## Ag2PtIr (space group P4/mmm, no. 123)
GGA-PBEsol results
lowest optical phonon at the zone centre (negative if imaginary): 59.42 cm⁻¹

## D022 TiAl3 (space group I4/mmm), at 3 GPa
EAM (force field) results
remark: doubtful: it relaxed to a cell whose proportions differ from the given one's by over 8%
lowest optical phonon at the zone centre (negative if imaginary): 233.8 cm⁻¹

## GaSc5Y2N8 (space group P4/mmm, no. 123)
SevenNet-l3i5 (machine-learned potential) results
lowest optical phonon at the zone centre (negative if imaginary): -100.8 cm⁻¹

## TiSiC2 (space group R3m), +2% biaxial strain in the (0001) plane, other dimensions held
GGA-PBEsol results
lowest optical phonon at the zone centre (negative if imaginary): 174.9 cm⁻¹

## CoMoSi4 (space group P4/mmm)
GGA-PBEsol results
lowest optical phonon at the zone centre (negative if imaginary): 160.5 cm⁻¹
resistivity from phonons at 300 K (in the basal plane): 33.55 μΩ cm
resistivity from phonons at 300 K (along c): 41.95 μΩ cm
electron-phonon coupling constant λ: 0.384
electrons' mean free path at 300 K: 5.895 nm

## Bi2InScO6 (space group R3, no. 146)
MACE-MPA-0 (machine-learned potential) results
lowest optical phonon at the zone centre (negative if imaginary): 73.75 cm⁻¹

## Cu5Ca (space group P6/mmm, no. 191), cell parameters taken from SrCu5
LDA results
lowest optical phonon at the zone centre (negative if imaginary): 98.01 cm⁻¹

## TiHfN2 (space group P4/nmm, no. 129)
PET-MAD-S 1.6 (machine-learned potential) results
lowest optical phonon at the zone centre (negative if imaginary): 94.33 cm⁻¹

## Mo2TaNb (space group Fm-3m, no. 225)
GGA-PBEsol results
lowest optical phonon at the zone centre (negative if imaginary): 189.1 cm⁻¹

## PbZnS2 (space group P63mc)
GGA-PBEsol results
lowest optical phonon at the zone centre (negative if imaginary): -25.98 cm⁻¹

## Al2PtRh (space group P4/mmm, no. 123)
GGA-PBEsol results
lowest optical phonon at the zone centre (negative if imaginary): 104.5 cm⁻¹

## hcp cadmium
PBE+D4 results
lowest optical phonon at the zone centre (negative if imaginary): 41.88 cm⁻¹

## B2 RuTi, +3% biaxial strain parallel to (110)
GGA-PBE results
lowest optical phonon at the zone centre (negative if imaginary): 185.6 cm⁻¹

## NiYSb (space group F-43m, no. 216)
GGA-PBEsol results
lowest optical phonon at the zone centre (negative if imaginary): 173.0 cm⁻¹
mean lattice thermal conductivity at 300 K: 9.569 W/(m K)
mean lattice thermal conductivity at 300 K with a single isotope of each element: 9.829 W/(m K)
experimental value: thermal conductivity 2.3 W/(m K) (300 K, lattice part)

## PdCoFe (space group Imm2, no. 44)
PET-OMat-S (machine-learned potential) results
lowest optical phonon at the zone centre (negative if imaginary): 163.7 cm⁻¹

## PtCrK4F12 (space group R-3m, no. 166)
PET-OMat-S (machine-learned potential) results
lowest optical phonon at the zone centre (negative if imaginary): -41.92 cm⁻¹